DFT results

r2SCAN with hybrid band edges run on 1L WS2 covered by a-Hf0.9Si0.1O2 (remark: a learned potential made the glass; this method failed its lab check) finished: conduction band lineup (Hf0.9Si0.1O2 measured from WS2) = 1.896 eV, valence band lineup (WS2 measured from Hf0.9Si0.1O2) = 2.495 eV
r2SCAN run on Rh5IrS8 (rhodium iridium sulfide) (F-43m) finished: volume-specific absorption cross-section σ_abs/V of a small sphere in H₂O (400–700 nm) = 16 μm²/μm³, volume-specific absorption cross-section σ_abs/V of a small sphere in H₂O (700–1350 nm) = 9.6 μm²/μm³
r2SCAN run on Pd-Au compound PdAu15 (P-6m2) finished: volume = 17.4 Å³/atom
rVV10 run on HfTaSnSe6 (hafnium tantalum tin selenide) (Cm), freestanding sheet, 1 layer finished: cleavage energy E_cl = 0.40 J/m2
r2SCAN+U run on VRhOF4 (P-1) finished: magnetic moment = 0.00 μB per atom
HSE06+D3 run on ordered LuSBr0.5I0.5 (Pmm2) finished: lowest q = 0 optical phonon frequency ν_opt (minus sign if imaginary) = 42.85 cm⁻¹
r2SCAN+U run on LiPbMnCl6 (lithium lead manganese chloride) (P-31c) finished: ρ × λ (worst axis) = 147 ×10⁻¹⁶ Ω m², charge-current spin polarization P_j = 100 %
r2SCAN run on Rb3YAc2O6 (rubidium yttrium actinium oxide) (C2/m) finished: VB1–VB2 splitting = 0.00 eV
r2SCAN run on ScPtSn (P-62c) finished: D_calc = 10.21 g/cc, energy above the convex hull of competing phases = 28 meV per atom, E_coh per atom = 5.40 eV atom⁻¹, N(E_F) = 0.43 per eV per atom
r2SCAN run on Ruddlesden-Popper SrLa2Al2O7 (I4/mmm) finished: B/G = 1.81, longitudinal speed of sound = 7.09 km/s, shear-wave speed c_s = 4.00 km/s, Debye velocity = 4.45 km/s, Θ_D = 577 K, minimum lattice thermal conductivity = 1.6 W/m·K [lab value: mean speed of sound = 4.623 km/s (polycrystal, 88.1% dense, ultrasonic), Debye temperature = 586 K (polycrystal, 88.1% dense, from elastic constants, ultrasonic sound velocities)]
HSE06 run on TlPtBiO6 (thallium platinum bismuth oxide) (P312), +1.6% biaxial strain in the (10-10) plane (remark: doubtful) finished: theoretical electronic band gap = 0.60 eV
HSE06 run on Na4AgF5 (sodium silver fluoride) (Immm), oxygen substitutional on fluorine, site 2d at 0.5 0 0.5 (remark: further charges may be stable) finished: trap level E_t − E_v (0/-) = 1.79 eV, trap depth E_c − E_t (0/-) = 1.89 eV
r2SCAN+U and HSE06 run on alluaudite-type NaMn3H2P3O12 finished: frequency of the highest polar LO mode = 2550 cm⁻¹
r2SCAN+U run on NaBa2PuO6 (sodium barium plutonium oxide) (Fm-3m) finished: volume = 15.5 Å³/atom
r2SCAN+rVV10 run on Fr3Bi2Cl9 (francium bismuth chloride) (P-3m1) finished: volume = 33.8 Å³/atom
r2SCAN run on CaMg2N2 (P-3m1), (10-12) surface, ending in N over Mg, from the bulk band edges finished: CBM depth below vacuum = 1.21 eV
r2SCAN+rVV10 run on Fr3KH4 (francium potassium hydride) (Cmmm) finished: formation enthalpy = -0.22 eV atom⁻¹
r2SCAN run on NbCoB (Pnma) finished: minimum Co–B interatomic distance = 2.11 Å, minimum Nb–B interatomic distance = 2.44 Å
r2SCAN+U run on Rb2Mn2S3O12 (P213) finished: energy above the hull (EAH) = 0.0 meV per atom, D_calc = 3.53 g/cc [lab value: density = 3.546 g/cm³ (langbeinite, X-ray density)]
r2SCAN+rVV10 run on ordered TlI0.8Br0.2 (Immm) finished: electric field gradient (EFG) V_zz at bromine nuclei = -1.62 ×10²¹ V/m², EFG asymmetry parameter η at the Br site = 0.85, Br quadrupolar coupling magnitude = 12.1 MHz, maximum bromine nuclear quadrupole resonance (NQR) frequency = 6.73 MHz
r2SCAN run on Y-Ru-Zn compound Y2RuZn4 (P4/nmm), (110) face, outermost layer half a plane of YZn2, subsurface Zn finished: Δz of surface Y (positive away from the slab center) = -0.01 Å
r2SCAN run on Fr2RaNb2O7 (C2/m) finished: C44 = 23.9 GPa, C55 = 23.5 GPa, C66 = 8.5 GPa, C15 = -3.1 GPa, C25 = 0.2 GPa, C35 = 0.1 GPa
r2SCAN run on Co-Ni-Pt compound CoNi5Pt2 (C2/m) finished: DOS at E_F = 1.00 per eV per atom
r2SCAN run on HoAlO3 (Pnma), (121) surface finished: surface energy per unit area = 1.72 J/m2